Calculated properties

Zr4CN3 in P4/mmm, in the unit cell of Ti4CN3 | DFT-PBE | near-Fermi-level density of states (DOS, window half-width ≈ 0.2 eV) 0.259 states/eV per atom
CdZn7S8 in P3m1, Ag_Cd, site fraction 1/4 | DFT (LDA) (remark: doubtful: the moment doesn't fit the electron count, so bands are partly filled on this k-mesh) | net spin magnetic moment per cell 0.556 μB | maximum local spin moment 0.123 μB
TlAgHgTeSe in Pnma, spin-unpolarized | r2SCAN+rVV10 | calculated E_gap 0.51 eV
antifluorite K2Te | DFT-PBEsol | electron band mass 0.29 m0
Na7S2Cl3 in P3m1 | r2SCAN+rVV10 | cell volume per atom 24.8 Å^3/atom
FePtBe2 in I4/mmm | DFT (r2SCAN) | maximum local magnetic moment 2.68 μB | saturation magnetisation μ_0M_s 0.00 T | magnitude of the spin polarisation of the Fermi-level density of states 0.0 % | E(lowest non-FM order) − E(FM) -28.1 meV per magnetic atom
GaInBP3 in P3m1 | DFT-PBE (remark: doubtful: the gap is so narrow that the bands may be inverted) | hole effective mass (harmonic mean over directions) 0.203 m0
L12 Pt3In in Pm-3m | DFT-PBE | cell volume per atom 16.6 Å^3/atom; vs lab value: volume 15.86 Å³/atom (diffraction)